{"compound": "Pd₆Cu₂Ge", "space_group": "P6̄2m", "method": "HSE03", "computed band gap [eV]": 0.00}
{"compound": "BaCaS₂", "space_group": "P4/nmm", "method": "HSE06", "computed band gap [eV]": 3.04}
{"compound": "TaMoCN", "space_group": "P3̄m1", "method": "WC", "computed band gap [eV]": 0.00}
{"compound": "Mg₂Ge₂PBi₂As", "space_group": "C2", "method": "HSE06", "computed band gap [eV]": 0.46}
{"compound": "CaSc₂Zr₃N₆", "space_group": "C2/m", "method": "HSE06", "computed band gap [eV]": 0.00}
{"compound": "chalcopyrite AgGaS2", "space_group": "I-42d", "measured": "band gap 2.73 eV", "method": "HSE06", "computed band gap [eV]": 2.25}
{"compound": "Bi₃Sb₃S₄Te₅", "space_group": "P1", "method": "r2SCAN+D3(BJ)", "computed band gap [eV]": 0.78}
{"compound": "InAl3P3As", "space_group": "P3m1", "method": "PBEsol+SOC", "computed band gap [eV]": 1.27}
{"compound": "InB₄NAs₄", "space_group": "R3m", "system": "under biaxial strain of +1.2% in the (101̄0) plane", "method": "PBE0", "computed band gap [eV]": 1.48}
{"compound": "rock-salt chromium nitride", "method": "HSE06", "computed band gap [eV]": 1.47}
{"compound": "Tl2P2S6", "space_group": "Immm", "method": "HSE06", "computed band gap [eV]": 2.63}
{"compound": "YAg₃Ga", "space_group": "Pmmn", "method": "r2SCAN", "computed band gap [eV]": 0.00}
{"compound": "C₁₄H₈Br₂", "space_group": "P2₁", "method": "HSE06", "computed band gap [eV]": 3.61}
{"compound": "Co5PbGe", "space_group": "P4/mmm", "method": "HSE06", "remark": "doubtful: the cell isn't fully relaxed", "computed band gap [eV]": 0.00}
{"compound": "CsSr₂IO₆", "space_group": "R3", "method": "HSE06", "computed band gap [eV]": 4.29}
{"compound": "C₁₆H₈F₂N₂O₂", "space_group": "P2₁/c", "measured": "C16H8F2N2O2 (P21/c): optical gap 1.66 eV (film, 20 nm, UV-vis absorption)", "method": "HSE06", "computed band gap [eV]": 1.46}
{"compound": "KBa₂ReO₆", "space_group": "P2₁/c", "method": "HSE06", "computed band gap [eV]": 3.51}
{"compound": "K₂Ag₂TiS₄", "space_group": "C222", "system": "C222 ordering, 100% unlike pairs", "method": "HSE06", "computed band gap [eV]": 2.49}
{"compound": "CeZn₃As₃", "space_group": "Ama2", "method": "r2SCAN", "computed band gap [eV]": 0.51}
{"compound": "magnesium telluride", "space_group": "F4̄3m", "measured": "band gap 3.67 eV (2 K)", "method": "GW (G₀W₀@r2SCAN)", "computed band gap [eV]": 4.18}
{"compound": "SrMnF₆", "space_group": "R3̄m", "system": "(112̄0) surface plane, d_slab = 10.7 Å", "method": "HSE06", "computed band gap [eV]": 4.99}
{"compound": "La₂OSe₂", "space_group": "Cmc2₁", "method": "HISS+SOC", "computed band gap [eV]": 3.08}
{"compound": "MgAgP", "space_group": "P4/nmm", "method": "r2SCAN0", "computed band gap [eV]": 1.19}
{"compound": "HgPdAu₆", "space_group": "I4/mmm", "method": "BLYP", "computed band gap [eV]": 0.00}
{"compound": "zinc silicate", "space_group": "I4̄2d", "measured": "Zn2SiO4 (willemite, R-3): band gap 5.4 eV", "method": "evGW0", "computed band gap [eV]": 6.08}
{"compound": "Cd₂Hg₄S₃Se₃", "space_group": "Cm", "system": "under biaxial strain of -1.6% in the (100) plane", "method": "SCAN", "computed band gap [eV]": 0.00}
{"compound": "In₂Al₅As₆Sb", "space_group": "R3m", "system": "under biaxial strain of -2.25% in the (0001) plane, other dimensions fixed", "method": "r2SCAN+D3(BJ)", "computed band gap [eV]": 0.00}
{"compound": "MgHfPd₂Sb₂", "space_group": "I4̄2d", "method": "HSE06", "computed band gap [eV]": 0.44}
{"compound": "Ir(SO₄)₂", "space_group": "C2/m", "method": "HSE06", "computed band gap [eV]": 1.53}
{"compound": "silicon phosphide", "space_group": "R3m", "measured": "SiP (Cmc21): band gap 1.71 eV", "method": "r2SCAN", "computed band gap [eV]": 0.86}
{"compound": "SrAuSnPb", "space_group": "C2/m", "system": "periodic 2/2 multilayer", "method": "r2SCAN", "computed band gap [eV]": 0.00}
{"compound": "CaIn₂P₂", "space_group": "P6₃/mmc", "method": "r2SCAN", "computed band gap [eV]": 0.84}